Calculated properties

crystal; symmetry; system; theory; remark; result; experimental value
monoclinic La1 O12 Y7; C2/c, monoclinic; -; r2SCAN meta-GGA; -; "volume V at T = 300 K 15.47 Å³ per atom; density at 300 K 5.11 g cm⁻³; bulk modulus K_0 in the static approximation 145 GPa; B(0 K) 142 GPa; B(300 K) 141 GPa; heat capacity at constant pressure (T = 300 K) 412 J/(mol K)"; -
PtCo4Ni3; Pmm2; +2% biaxial strain in the (010) plane; PBEsol+DMFT; -; γ 161.36 mJ/(mol K²); -
Zr3TlIn2; P4/mmm; -; r2SCAN meta-GGA; -; "E_above_hull 1 meV/atom; cohesive energy E_c 4.34 eV per atom; DOS(E_F) 0.57 per eV per atom; unenhanced Sommerfeld coefficient γ 8.04 mJ/(mol K²); crystallographic density D_x 8.85 g cm⁻³; formation energy per atom including spin-orbit coupling -0.364 eV per atom"; -
melt-quenched amorphous AlZrNbOx (Al:Zr:Nb = 61:32:7); -; -; r2SCAN+rVV10; a learned potential made the glass; "phonon entropy S_ph (T = 300 K) 1.85 k_B per atom; energy of zero-point motion 81.7 meV/atom"; -
delafossite CuAlO2; R-3m, rhombohedral; -; r2SCAN meta-GGA; -; "coefficient of linear expansion at 300 K averaged over the three principal axes 5.903 ppm/K; Grüneisen parameter at 300 K 1.112; C_p(300 K) 70.28 J/(mol K); S at 298.15 K 63.72 J/(mol K)"; linear thermal expansion coefficient 4.1 10⁻⁶/K (delafossite, along c, 298 to 1273 K), standard entropy 67 J/(mol K) (298 K)
amorphous Si92Ti8 oxide; -; -; r2SCAN+rVV10; a learned potential made the glass; "phonon entropy S_ph (T = 300 K) 1.71 k_B per atom; energy of zero-point motion 103 meV/atom"; -
monoclinic Gd2W3O12; -; -; r2SCAN meta-GGA; -; "vib. entropy (50 K) 37 J/(mol K); vib. entropy (100 K) 112 J/(mol K); vib. entropy (200 K) 253 J/(mol K); vib. entropy (298 K) 369 J/(mol K); vib. entropy (600 K) 617 J/(mol K); vib. entropy (1000 K) 819 J/(mol K)"; standard entropy 385 J/(mol K) (298 K)
tetragonal Ge4 Ni2 V1 Zr1; P4mm, tetragonal; -; PBEsol+DMFT; -; γ 26.136 mJ/(mol K²); -
monoclinic Cu3 Pd2 Pt2; C2/m, monoclinic; -; r2SCAN meta-GGA; -; "E_above_hull 35 meV/atom; cohesive energy E_c 4.57 eV per atom; DOS(E_F) 0.82 per eV per atom; unenhanced Sommerfeld coefficient γ 13.58 mJ/(mol K²); crystallographic density D_x 13.8 g cm⁻³; formation energy per atom including spin-orbit coupling -0.104 eV per atom"; -
Ni2Al3; I4/mmm; -; PBEsol+DMFT; -; γ 3.155 mJ/(mol K²); -
tetragonal Pd1 Zn2 Zr3; P4/mmm, tetragonal; -; PBEsol+DMFT; -; γ 11.286 mJ/(mol K²); -
monoclinic Hf1 In1 Sc3; P21/m, monoclinic; -; r2SCAN meta-GGA; -; "E_above_hull 76 meV/atom; cohesive energy E_c 4.40 eV per atom; DOS(E_F) 0.80 per eV per atom; unenhanced Sommerfeld coefficient γ 9.45 mJ/(mol K²); crystallographic density D_x 6.19 g cm⁻³; formation energy per atom including spin-orbit coupling -0.233 eV per atom"; -
monoclinic Al1 P2 Pd8; C2/m, monoclinic; -; r2SCAN meta-GGA; -; "E_above_hull 50 meV/atom; cohesive energy E_c 4.49 eV per atom; DOS(E_F) 0.32 per eV per atom; unenhanced Sommerfeld coefficient γ 8.4 mJ/(mol K²); crystallographic density D_x 9.64 g cm⁻³"; -
Na3Cd3RuO8; R-3m; -; r2SCAN meta-GGA; -; "E_above_hull 61 meV/atom; cohesive energy E_c 3.66 eV per atom; DOS(E_F) 0.27 per eV per atom; unenhanced Sommerfeld coefficient γ 9.4 mJ/(mol K²); crystallographic density D_x 5.23 g cm⁻³"; -
triclinic F5 Ga1 O1 Ti1; P1, triclinic; -; r2SCAN, quasi-harmonic to first order, at constant pressure, with the electrons' part, if any; -; C_P (r²SCAN, T = 300 K) 161.6 J/(mol K); -
monoclinic Co3 Cu2 Ni1; C2/m, monoclinic; in the Co3Cu2Al lattice; PBEsol+DMFT; -; γ 125.10 mJ/(mol K²); -
Hf2BeGeTe; P-6m2; element: Ge; r2SCAN+rVV10, harmonic, at constant volume; -; harmonic heat capacity C_V at 298 K (r2SCAN) 110.0 J/(mol K); -
orthorhombic Ba1 Cu1 Dy1 Te3; Cmcm, orthorhombic; -; r2SCAN+rVV10; -; "vib. entropy (50 K) 51.6 J/(mol K); vib. entropy (100 K) 124.8 J/(mol K); vib. entropy (200 K) 219.0 J/(mol K); vib. entropy (298 K) 276.6 J/(mol K); vib. entropy (600 K) 380.4 J/(mol K); vib. entropy (1000 K) 456.6 J/(mol K)"; -
Pt3Pd2In; Fddd; -; PBEsol+DMFT; -; γ 8.748 mJ/(mol K²); -
B2 PrCd; -; -; r2SCAN meta-GGA; -; "vib. entropy (50 K) 22.8 J/(mol K); vib. entropy (100 K) 50.0 J/(mol K); vib. entropy (200 K) 82.4 J/(mol K); vib. entropy (298 K) 102.0 J/(mol K); vib. entropy (600 K) 136.6 J/(mol K); vib. entropy (1000 K) 162.0 J/(mol K)"; -
orthorhombic La2 Ni2 Zn1; Immm, orthorhombic; -; r2SCAN meta-GGA; -; "vib. entropy (50 K) 38.0 J/(mol K); vib. entropy (100 K) 97.5 J/(mol K); vib. entropy (200 K) 175.5 J/(mol K); vib. entropy (298 K) 223.5 J/(mol K); vib. entropy (600 K) 309.5 J/(mol K); vib. entropy (1000 K) 373.0 J/(mol K)"; -
tetragonal Ba4 Bi4 Ti1; P42/nmc, tetragonal; -; r2SCAN+rVV10, harmonic, at constant volume; -; harmonic heat capacity C_V at 298 K (r2SCAN) 219.6 J/(mol K); -
orthorhombic B2 Ru1; Pmmn, orthorhombic; under +2.25% shear between [001] and [100]; PBEsol+DMFT; -; γ 1.446 mJ/(mol K²); B2 Ru1 (Pmmn): Sommerfeld coefficient 1.65 mJ/(mol K²) (from 0.085 to 3 K, from the heat capacity, on a polycrystal)
trigonal Ir2 Ni1; P-3m1, trigonal; -0.75% (11-20) biaxial strain; PBEsol+DMFT; -; γ 10.128 mJ/(mol K²); -
Zr5Zn; C2/m; -; r2SCAN meta-GGA; -; "E_above_hull 72 meV/atom; cohesive energy E_c 5.02 eV per atom; DOS(E_F) 1.02 per eV per atom; unenhanced Sommerfeld coefficient γ 14.46 mJ/(mol K²); crystallographic density D_x 6.73 g cm⁻³"; -
tetragonal La1 Li2 Lu1 Pd2 Sn2; P-4m2, tetragonal; -; r2SCAN meta-GGA; -; "E_above_hull 24 meV/atom; cohesive energy E_c 4.06 eV per atom; DOS(E_F) 0.016 per eV per atom; unenhanced Sommerfeld coefficient γ 0.32 mJ/(mol K²); crystallographic density D_x 8.20 g cm⁻³; formation energy per atom including spin-orbit coupling -0.792 eV per atom"; -
tetragonal Ca2 O1 Sb2 Sc2; I4/mmm, tetragonal; -; r2SCAN meta-GGA; -; "E_above_hull 25 meV/atom; cohesive energy E_c 4.61 eV per atom; DOS(E_F) 0.48 per eV per atom; unenhanced Sommerfeld coefficient γ 7.91 mJ/(mol K²); crystallographic density D_x 4.48 g cm⁻³; formation energy per atom including spin-orbit coupling -1.735 eV per atom"; -
orthorhombic Al6 Ni5 Pd1; Cmmm, orthorhombic; -; r2SCAN meta-GGA; -; "E_above_hull 23 meV/atom; cohesive energy E_c 4.77 eV per atom; DOS(E_F) 0.38 per eV per atom; unenhanced Sommerfeld coefficient γ 10.7 mJ/(mol K²); crystallographic density D_x 6.38 g cm⁻³"; -
rhombohedral O3 Pb1 Sr1; R-3, rhombohedral; -; a learned potential, harmonic, at constant volume, without any electrons' part, on a structure that the potential relaxed and DFT didn't; -; harmonic heat capacity at 298 K by a learned potential 103.5 J/(mol K); -
orthorhombic Cr3 Mo1 V4; Pmmm, orthorhombic; -; r2SCAN meta-GGA; -; "E_above_hull 56 meV/atom; cohesive energy E_c 4.34 eV per atom; DOS(E_F) 0.96 per eV per atom; unenhanced Sommerfeld coefficient γ 18.16 mJ/(mol K²); crystallographic density D_x 7.20 g cm⁻³"; -
rhombohedral La3 Mg1 Rh8; R3m, rhombohedral; -; r2SCAN meta-GGA; -; "E_above_hull 32 meV/atom; cohesive energy E_c 5.35 eV per atom; DOS(E_F) 0.62 per eV per atom; unenhanced Sommerfeld coefficient γ 17.5 mJ/(mol K²); crystallographic density D_x 9.65 g cm⁻³"; -
cubic Ni1 Sc1; Pm-3m, cubic; -; r2SCAN, harmonic, at constant volume; -; harmonic heat capacity C_V at 298 K (r2SCAN) 47.2 J/(mol K); -